DFT results

TaV₃W₄ (Pmmm) by r²SCAN => B0 256 GPa
rutile SnO2 (P42/mnm) by r²SCAN+D4 => B0 211 GPa [experiment: bulk modulus 218 GPa (rutile, K' assumed 7)]
Al₃MoO₆ (R3̄) by r²SCAN+U => B0 237 GPa
Mo₂Ru₅SiB₂ (P4/mbm) by r²SCAN => B0 317 GPa
Sr₂Al₆O₁₁ (Pnnm) by r²SCAN => B0 123 GPa
MgAu₃Al₅ (Imm2) by GGA-PBEsol => B0 103 GPa
Ta₃PbC (Cmcm) by GGA-PBEsol => B0 158 GPa
Y₂RuSnC (P4/mmm) by r²SCAN => B0 114 GPa
FeAs₂O₆ (C2/m) by r²SCAN+U => B0 163 GPa
AlLaAgIn (F-43m) by DFT-LDA => B0 75 GPa
AlN by HSE => B0 214 GPa [experiment: bulk modulus 200 GPa (polycrystal, ultrasonic)]
FeAlSi (Cmce) by r²SCAN => B0 119 GPa
V₇Cr (P4̄m2) by SevenNet-0 (machine-learned potential) => B0 198 GPa
Zr₁₂InAl₃ (P4/mmm) by r²SCAN => B0 102 GPa
Ti2VSbN (Cmcm) by r²SCAN => B0 143 GPa
Sc₃Ga₄Al₂ (C2/m) by r²SCAN => B0 90 GPa